DFT results

At the r2SCAN+rVV10 level, the (010) Ga2InSb3 surface in Cc, no. 9 (top layer InGaSb, then Sb, from the bulk band edges) shows a surface ionization energy of 4.64 eV. At the r²SCAN level, Ti6C3O2N in C2/m, no. 12 shows a plasma frequency of 4.29 eV, a rms Fermi velocity of 4.80 ×10⁵ m/s, a resistivity times mean free path of 13.6 ×10⁻¹⁶ Ω m², a lowest plasma frequency of 3.15 eV, a highest plasma frequency of 4.88 eV and a resistivity times mean free path along best axis of 11.0 ×10⁻¹⁶ Ω m². At the r2SCAN+U level, LiTiO2 in Fddd shows a shear modulus of 91.5 GPa, a Young's modulus of 224 GPa, a Poisson ratio of 0.23, a density of 3.95 g/cm³, a hydrostatic bulk modulus of 122 GPa and a universal anisotropy index of 0.86. In the lab, LiTiO2 (Fm-3m) shows a density of 3.8 g/cm³ (powder, cubic, disordered Li and Ti). According to r2SCAN+U, rubinite (Ti2Ca3Si3O12) has an energy above hull of 0.0 meV/atom and a density of 3.63 g/cm³. At the HSE06 level, the (110) Cr2CoSe4 surface in C2/m, no. 12 (top layer Se, then Cr, from the bulk band edges) shows a surface ionization energy of 5.80 eV. According to HSE06+SOC, holes in Mg2AuGaSe4 in I-42m has a Seebeck coefficient at 600 K (doping 1e+18 per cm³) of 765 μV/K, a Seebeck coefficient at 600 K (doping 1e+19 per cm³) of 567 μV/K, a Seebeck coefficient at 600 K (doping 1e+20 per cm³) of 371 μV/K and a Seebeck coefficient at 600 K (doping 1e+21 per cm³) of 185 μV/K. At the r²SCAN level, Mn4Ta3Ti in P4/mmm, no. 123 shows an absorption of a small sphere in water (400 to 700 nm) of 6.8 μm²/μm³ and an absorption of a small sphere in water (700 to 1350 nm) of 3.3 μm²/μm³. At the r2SCAN+rVV10 level, Ag3Br3F in Cmcm, no. 63 shows an interband ε2 (3 eV) of 0.60 and an interband ε2 (5 eV) of 3.6. According to r2SCAN+U, NiMnO4B in Pc, no. 7 has a hole mass (along a) of 1.7 m_e and a hole mass (normal to the ab plane) of 48 m_e. At the HSE06+SOC level, hole carriers in kesterite ZnAg2GeS4 shows a highest power factor over relaxation time (300 K) of 21 ×10¹⁰ W/(m K² s), a highest power factor over relaxation time (600 K) of 45 ×10¹⁰ W/(m K² s) and a highest power factor over relaxation time (900 K) of 56 ×10¹⁰ W/(m K² s). According to LDA, infinite-layer CuCaO2 (+0.75% [110] uniaxial strain) has a lowest optical phonon at the zone centre (negative if imaginary) of 151.2 cm⁻¹. According to PBEsol+DMFT at 600 K with a fixed double counting, paramagnetic, AuPd2Ni in P4/mmm, no. 123 (double counting: fixed, kelvin: 600) has a paramagnet's gap by DMFT of 0.0 eV, a paramagnet's largest lasting local moment along one axis by DMFT of 0.70 μB and a largest instantaneous local moment along one axis by DMFT of 1.07 μB. According to HSE06+D3, kesterite copper zinc silicon sulfide has a volume of 17.6 Å³ per atom. Measurements on Cu2ZnSiS4 (Pmn21) find a volume of 18.26 Å³/atom (296 K, diffraction). According to r²SCAN, U2PN2 in P-3m1 has a states at the Fermi level of 0.54 per eV per atom. At the r2SCAN+U level, BaLaNiNbO6 in P1 shows a quadrupole coupling size (La) of 49.9 MHz, a highest NQR line (La) of 10.7 MHz, a field gradient Vzz (Ni) of -0.33 ×10²¹ V/m², a field gradient's asymmetry (Ni) of 0.44, a quadrupole coupling size (Ni) of 1.27 MHz and a highest NQR line (Ni) of 0.657 MHz. According to PBEsol, GaSr3PO3 in P63/mmc, no. 194 has a lowest optical phonon at the zone centre (negative if imaginary) of -164.5 cm⁻¹. At the r2SCAN+U level, CrBaF4 in I4/mcm, no. 140 shows a formation energy of -3.46 eV per atom. At the HSE06+D3 level, an isolated sheet of BiTe2Br4 in P-1, no. 2 (1L) shows a surface ionization energy of 7.20 eV. According to r²SCAN, VFeLiSe3 in P21/m, no. 11 has a formation energy of -0.87 eV per atom. According to r²SCAN, Hf7Ba2O16 in R-3, no. 148 (temp. 600 K) has a cubic forces at classical thermal displacements percent of harmonic of 19, a four phonon percent of heat carrying phonons scattering of 15 and a tunnelling percent of conductivity of 33. According to r²SCAN, GaY4GeN in Cmcm, no. 63 has a mean Bader charge (Y) of 1.65 e, a mean Bader charge (Ga) of -2.30 e, a mean Bader charge (Ge) of -2.28 e and a mean Bader charge (N) of -2.00 e. At the r²SCAN level, ZnPtZr4 in I422, no. 97 shows a unscreened plasma energy of free electrons of 3.15 eV, a least unscreened plasma energy over polarisations of 2.61 eV, a lowest plasmon of 15.92 eV, a plasmonic quality −ε1/ε2 at 633 nm of 0.45, a sunlight absorbed by an opaque piece of 35 % and a daylight through a 10 nm film of 26 %. According to r2SCAN+rVV10, cubic Ge (110) with a cubic OsSi (110) overlayer has a work of separation of 2.62 J/m², a shortest distance across of 2.30 Å and an interface dipole of 0.704 eV. According to HSE06, the H_i–H_i pair in wurtzite beryllium oxide in P63mc, no. 186 has a binding energy (positive if they attract) (Fermi level at the valence band's top) of -0.53 eV, a binding energy (positive if they attract) (Fermi level at mid-gap) of 1.08 eV, a binding energy (positive if they attract) (Fermi level at the conduction band's bottom) of -0.30 eV and a binding energy (positive if they attract) (between neutral defects) of 3.98 eV. At the r²SCAN level, CuAl7 in Fm-3m shows a volume of 15.3 Å³ per atom. According to r²SCAN, RhIrZn6 in Pmm2 has a unscreened plasma energy of free electrons of 5.21 eV, a least unscreened plasma energy over polarisations of 4.15 eV, a lowest plasmon of 15.63 eV, a plasmonic quality −ε1/ε2 at 633 nm of 0.15, a sunlight absorbed by an opaque piece of 39 % and a daylight through a 10 nm film of 25 %. According to r2SCAN+rVV10, CrTeSe4 in P2/m, no. 10 has a states at Fermi level with spin-orbit coupling of 0.26 per eV per atom. According to r2SCAN with HSE06 band edges, Si on Al's site in SrAl2O4 in P21 (site 2a at 0.22 0.32 0.71) (remark: further charges may be stable) has a transition level above valence band (+1/-1) of 5.86 eV. At the r²SCAN level, the (100) Co6Mn5Si surface in Immm, no. 71 shows a work function of 4.47 eV. At the PBEsol level, BiZnRb in P4/nmm, no. 129 shows a lowest optical phonon at the zone centre (negative if imaginary) of 26.83 cm⁻¹. At the PBEsol+SOC level, MnTiF6 (manganese hexafluorotitanate) in Fm-3m, no. 225 (-0.5% biaxial strain parallel to (111)) shows a largest spin moment on one atom of 4.515 μB and a largest orbital moment on one atom, in size of 0.001 μB. At the r²SCAN level, IrFeMnTa in F-43m, no. 216 shows a states at the Fermi level of 0.30 per eV per atom.